Computed values

compound & symmetry & case & method & remark & result & experimental value \\
\hline
I-Cu2WS4 & I-42m & - & r²SCAN+rVV10 and r²SCAN & - & average energy of the polar longitudinal-optic modes 50 meV & - \\
tetragonal BiOBr(001)/cubic GaAs(100) stack & - & - & r²SCAN+rVV10 & - & ideal work of separation (W$_{sep}$) 0.396 J/m^2; shortest nearest-neighbour distance across the interface 3.04 angstrom; dipole potential step across the interface -0.0647 eV & - \\
C$_{14}$H$_{13}$BrCl$_2$N$_2$O$_2$PtS & P$\bar{1}$ & - & r²SCAN+rVV10 & - & electric field gradient V$_{zz}$ at S -8.57 ×10²¹ V/m²; S-site field-gradient asymmetry parameter 0.59; S quadrupolar coupling magnitude 14.4 MHz; highest-frequency S NQR line 7.60 MHz; electric field gradient V$_{zz}$ at Br 71.6 ×10²¹ V/m²; Br-site field-gradient asymmetry parameter 0.13 & - \\
AgAlSiSe$_4$ & I$\bar{4}$ & free holes & HSE06 + spin-orbit coupling & - & maximum PF/τ at 300 K 19 ×10¹⁰ W/(m K² s); maximum PF/τ at 600 K 39 ×10¹⁰ W/(m K² s); maximum PF/τ at 900 K 47 ×10¹⁰ W/(m K² s) & - \\
Li3AlF6 & Pna21 & - & r²SCAN & - & second-order elastic constant C$_{44}$ 45.0 GPa; second-order elastic constant C$_{55}$ 30.8 GPa; second-order elastic constant C$_{66}$ 36.7 GPa & - \\
SrBi7Ti6O24 & P1 & - & r²SCAN & - & N$_v$ at 300 K 5.9e+19 per cm³; separation of the two highest valence bands in the VBM spin channel 0.08 eV; separation of the valence-band edges of the two spin channels 0.08 eV & - \\
CsSbPo2 & P21/c & Sn on Sb's site, in the growth that favours it most & r²SCAN+rVV10 with HSE06 band edges & further charges may be stable & defect formation energy of the +1 charge state for E$_F$ at the valence band edge 0.12 eV; defect formation energy of the 0 charge state for E$_F$ at the valence band edge 0.57 eV; defect formation energy of the -1 charge state for E$_F$ at the valence band edge 0.91 eV & - \\
C$_{12}$H$_8$O$_2$N$_4$ & C2/m & - & r²SCAN+rVV10 & - & compression modulus 17 GPa & - \\
NbB$_4$ & P6$_3$/mmc & - & r²SCAN & - & volumetric mass density 5.144 g/cc; avg. NN distance r$_{NN}$ 1.837 angstrom; cell parameter a 2.980 angstrom; cell parameter along the c axis 11.43 angstrom; average Nb-site bond length (8 nearest neighbors) 2.378 angstrom & - \\
Sc$_6$RuIr$_4$ & Immm & - & PBEsol+DMFT & - & largest local d moment surviving at long times in the paramagnet 0.068 Bohr magnetons; instantaneous d-shell moment (maximum over sites) 1.410 Bohr magnetons; effective mass enhancement 1.010 & - \\
LuAsO4 & I41/amd & at 300 K & r²SCAN & - & lattice thermal conductivity 11 W/mK; κ$_L$ (isotopically pure) 11 W/mK; lattice thermal conductivity κ$_L$ for 100 nm grains 6.4 W/mK; lattice thermal diffusivity α$_L$ 4.4 mm²/s; constant-volume volumetric heat capacity ρc_v 2.42 MJ/(m³ K); heat-capacity-weighted phonon–phonon linewidth in per cent of frequency 1.4 & - \\
K$_6$AgPt$_2$(HSO$_3$)(SO$_3$)$_3$Cl$_4$ & P1 & - & r²SCAN & - & calculated band gap 3.08 eV & - \\
C$_{12}$H$_8$S$_4$ & P$\bar{1}$ & - & r²SCAN+rVV10 & - & carbon phonon band centre 832 cm^-1; hydrogen phonon band centre 1655 cm^-1; sulfur phonon band centre 281 cm^-1 & - \\
PbNb$_2$O$_6$ (lead niobate) & P$\bar{3}$ & - & r²SCAN & - & volume per atom 14.5 Å3/atom & PbNb2O6 (R3m): volume = 13.62 Å³/atom (diffraction) \\
CaSeO3 & Pnma & - & r²SCAN & - & average Ca Bader charge 1.65 e; average Se Bader charge 2.03 e; average O Bader charge -1.23 e & - \\
YFe3Ge2 & C2/m & - & r²SCAN & - & PDOS(E$_F$) of yttrium 4d orbitals per eV per atom of Y 0.43; PDOS(E$_F$) of iron 3d orbitals per eV per atom of Fe 0.37; PDOS(E$_F$) of germanium 4s orbitals per eV per atom of Ge 0.018; PDOS(E$_F$) of germanium 4p orbitals per eV per atom of Ge 0.21 & - \\
CaTlO6Cl & P312 & - & PBEsol+D3(BJ) & - & calculated lowest direct band-gap energy E$_{dir}$ 0.914 eV & - \\
I-42d CuInTe2(001) on Fm-3m MgSe(100) & - & - & r²SCAN+rVV10 with HSE06 band edges & - & valence band step from MgSe to CuInTe$_2$ 0.19 eV; conduction band step from MgSe to CuInTe$_2$ -1.51 eV & - \\
CsRbMg$_2$Sb$_2$ & P4mm & - & r²SCAN & - & softest optical mode frequency at q = 0 (negative if unstable) 56.46 cm^-1; lattice thermal conductivity at 300 K, averaged over x, y and z 2.100 W/mK; lattice thermal conductivity perpendicular to the c axis at 300 K 2.809 W/mK; phonon thermal conductivity along the c-axis at 300 K 0.682 W/mK; κ$_l$,avg (300 K, no isotope scattering) 2.127 W/mK & - \\
Sr$_2$AuZn & Amm2 & - & r²SCAN & - & electric field gradient V$_{zz}$ at Zn 3.93 ×10²¹ V/m²; Zn-site field-gradient asymmetry parameter 0.61; Zn quadrupolar coupling magnitude 11.6 MHz; highest-frequency Zn NQR line 3.28 MHz & - \\
Ag$_2$RhF$_8$ & C2/m & - & r²SCAN & - & DOS effective mass m$_d$* of the conduction band 4.2 m_0; N$_C$ (300 K) 2.2e+20 per cm³; separation between the lowest conduction band and the next one of the same spin 0.17 eV; effective mass of a hole (m*$_h$) 34 m_0; valence band DOS mass 17 m_0; N$_v$ at 300 K 1.7e+21 per cm³ & - \\
NaSn(C2O4)F·H2O & P-1 & - & r²SCAN+rVV10 shifted to the HSE06 gap & - & energy at which direct absorption first reaches 1 per micrometre 3.95 eV; calculated E$_{onset}$ − E$_g$ 0.04 eV; energy at which direct absorption first reaches 10 per micrometre 4.43 eV; linear absorption coefficient (direct transitions, 589 nm) 0.00 per μm; limiting efficiency of a 0.5-micrometre-thick solar cell based on the direct absorption spectrum 0.0 % & - \\
BaYCuFeO$_5$ & P4mm & - & r²SCAN+U & - & percent expansion of the a axis for 1% volume expansion 0.12; percent expansion of the c axis for 1% volume expansion 0.76 & - \\
Ba$_2$Ti$_3$O$_8$ & C2/m & free holes & HSE06 + spin-orbit coupling & - & thermopower S with 1e+18 carriers/cm³ at 300 K 677 μV K⁻¹; thermopower S with 1e+19 carriers/cm³ at 300 K 479 μV K⁻¹; thermopower S with 1e+20 carriers/cm³ at 300 K 284 μV K⁻¹; thermopower S with 1e+21 carriers/cm³ at 300 K 118 μV K⁻¹ & - \\
C$_{12}$H$_{14}$O$_2$S & P$\bar{1}$ & - & r²SCAN+rVV10 & - & occupation n_2p per C atom 2.9; carbon 2p band centre (filled states only, valence band top at zero) -4.81 eV; occupation n_1s per H atom 0.7; hydrogen 1s band centre (filled states only, valence band top at zero) -5.31 eV; occupation n_2p per O atom 4.5; oxygen 2p band centre (filled states only, valence band top at zero) -4.07 eV & - \\
Ni$_{0.5}$Zn$_{0.5}$Cr$_2$O$_4$ & Fd$\bar{3}$m & random-alloy phase & r²SCAN+U & - & volume per atom 10.3 Å3/atom & - \\
SrCu2As2 & P4/nmm & - & r²SCAN & - & bulk resistivity times mean free path along the axis where the product is largest 52.6 ×10⁻¹⁶ Ω m² & - \\
Ir2S3 & Pbcn & Se on S's site, site 8d at 0.15 0.11 0.39, in the growth that favours it most & r²SCAN with HSE06 band edges & - & defect formation energy of the 0 charge state for E$_F$ at the valence band edge 0.24 eV & - \\
Ni2Pd8Ga & C2/m & no spin & r²SCAN & doubtful: it includes the strain energy of another functional's geometry & energy with respect to the ferromagnetically initialized state 265.4 meV per Ni atom & - \\
Sr$_8$Mg$_2$Ga & C2/m & - & r²SCAN & - & compression modulus 16 GPa & - \\
Y$_2$Pd$_3$Al & P6$_3$/mmc & - & r²SCAN & metallic, and in good metals electrons carry most of the heat & ratio of bulk to shear moduli (K/G) 2.58; longitudinal sound velocity 4.76 km s⁻¹; shear wave velocity 2.41 km s⁻¹; mean sound velocity v$_m$ 2.70 km s⁻¹; θ$_D$ 303 K; minimum lattice thermal conductivity κ$_{min}$ 0.76 W/mK & - \\
HfGeS$_3$ & Pnma & - & r²SCAN+rVV10 & - & maximum phonon frequency 346 cm^-1; ω$_{LO}$,max at Γ 346 cm^-1; arithmetic mean of the phonon frequencies 201 cm^-1; Debye temperature from the mean lattice vibrational frequency 386 K; largest phonon band gap 28 cm^-1; energy of zero-point lattice vibrations 37.4 meV per atom & - \\